First-principles data

Compound; Symmetry; System; Functional; Calculated energy gap [eV]; expt.
KSc2FeO6; R-3; -; HSE06 hybrid DFT; 2.55; -
RbTlAu2I4; I222, no. 23; (001) surface plane, 13.0 Å thick film; HISS+SOC; 3.44; -
Zn5Al3CrTa3N12; Pc, no. 7; -; HSE06 hybrid DFT; 1.70; -
CaAuF5; P-1, no. 2; +0.5% equibiaxial strain in (001); DFT (PBEsol); 2.51; -
Cu2ZrSe2Te; Imm2, no. 44; -; DFT-LDA; 0.40; -
La8Ir24Al15Si; Cmm2, no. 35; -; DFT (PBEsol); 0.00; -
CuGaSiSe4; I-4; -; HSE06 hybrid DFT; 2.69; -
RbMnPuS3; Cmcm, no. 63; -; HSE06 hybrid DFT; 1.67; -
PdAuIn2; P-3m1, no. 164; (10-10) surface plane, 7.3 Å thick film; r2SCAN+SOC; 0.00; -
cobalt phosphoselenide; P213, no. 198; at the lattice parameters of CoPS; r2SCAN meta-GGA; 1.16; -
PaVO5; C2/c; -; HSE06 hybrid DFT; 4.43; -
C4H12ClP; P63mc, no. 186; -; HSE06 hybrid DFT; 6.22; -
ordered Sn0.5Ge0.25Si0.25; I-42d, no. 122; -; r2SCAN meta-GGA; 0.31; -
WIr8; I4/mmm, no. 139; -; HISS; 0.00; -
tetragonal TlS; I4/mcm; on the r2SCAN+rVV10 structure; CAM-B3LYP; 3.60; band gap = 1.1 eV (single crystal)
Sc6Sn2O; P-3m1; -; HSE06 hybrid DFT; 0.00; -
NaBC; P-6m2; -; MN12-SX; 0.90; -
Ni2PtUO8; Cmmm, no. 65; -; HSE06 hybrid DFT; 0.00; -
MgHgO2; C2/c; -; AM05; 1.74; -
Cu3Au-type PtCu3; -; -; r2SCAN meta-GGA; 0.00; band gap = 0 eV (ordered L1_2, metallic, no gap)
CrCo2Ni9; P4/mmm, no. 123; -; HSE06 hybrid DFT; 0.00; -
La3Y2Si5; Amm2, no. 38; -; r2SCAN meta-GGA; 0.00; -
CoFeP4O12; C2/c; -; HSE06 hybrid DFT; 3.46; -
C7H6ClNO5; P21; -; HSE06 hybrid DFT; 4.92; -